First-principles data

At the r2SCAN with HSE06 band edges level, fluorine incorporated on the oxygen sublattice (FO) in indium niobium oxide InNbO<sub>4</sub> (No. 12) (site multiplicity 4, Wyckoff letter i, coordinates 0.13, 0, 0.99) (remark: further charges may be stable) shows a transition level above valence band (+1/0) of 3.98 eV. According to r2SCAN+D3(BJ)-ATM, a freestanding sheet of ordered In<sub>0.5</sub>Ga<sub>0.5</sub>S<sub>0.5</sub>Se<sub>0.5</sub> (No. 156) (1 monolayer) has a cleavage energy of 0.21 J/m². At the r2SCAN meta-GGA level, Ti<sub>4</sub>RhBi<sub>2</sub> intermetallic (No. 140) shows a field gradient Vzz (Ti) of 2.96 ×10²¹ V/m², a field gradient's asymmetry (Ti) of 0.10, a quadrupole coupling size (Ti) of 17.7 MHz, a highest NQR line (Ti) of 3.79 MHz, a field gradient Vzz (Rh) of -4.14 ×10²¹ V/m² and a field gradient's asymmetry (Rh) of 0.00. According to r2SCAN meta-GGA, the calcium niobium oxide Ca<sub>3</sub>NbO<sub>4</sub> (No. 13) has a volume of 12.6 Å³ per atom. At the r2SCAN meta-GGA level, SrTiIrO6 (P312) (at 600 K) shows a lattice thermal conductivity within one 100 nm grain (a) of 2.0 W/(m K), a lattice thermal conductivity within one 100 nm grain (b) of 2.0 W/(m K) and a lattice thermal conductivity within one 100 nm grain (c) of 1.1 W/(m K). According to r2SCAN meta-GGA, the zinc technetium oxide ZnTcO<sub>3</sub> (No. 161) has a largest atomic moment of 1.59 μB, a magnetisation of 0.00 T and a lead of parallel spins over the best other order of -159 meV per magnetic atom. According to r2SCAN with HSE06 band edges, silicon incorporated on the boron sublattice (SiB) in BaSbO(BO<sub>3</sub>) (No. 62) (growth conditions giving the lowest defect formation energy) has a formation energy with Fermi level at valence band top (charge +1) of -0.57 eV, a formation energy with Fermi level at valence band top (charge 0) of 2.08 eV and a formation energy with Fermi level at valence band top (charge -1) of 6.64 eV. When RbSn2Br5 (I4/mcm) is measured, a = 8.433, c = 14.735 Å (tetragonal, (NH4)Pb2Br5 type, 295 K, neutron powder diffraction). According to RPBE, the rubidium tin bromide RbSn<sub>2</sub>Br<sub>5</sub> (No. 140) has a lattice constant a of 9.048 Å and a lattice constant c of 16.201 Å.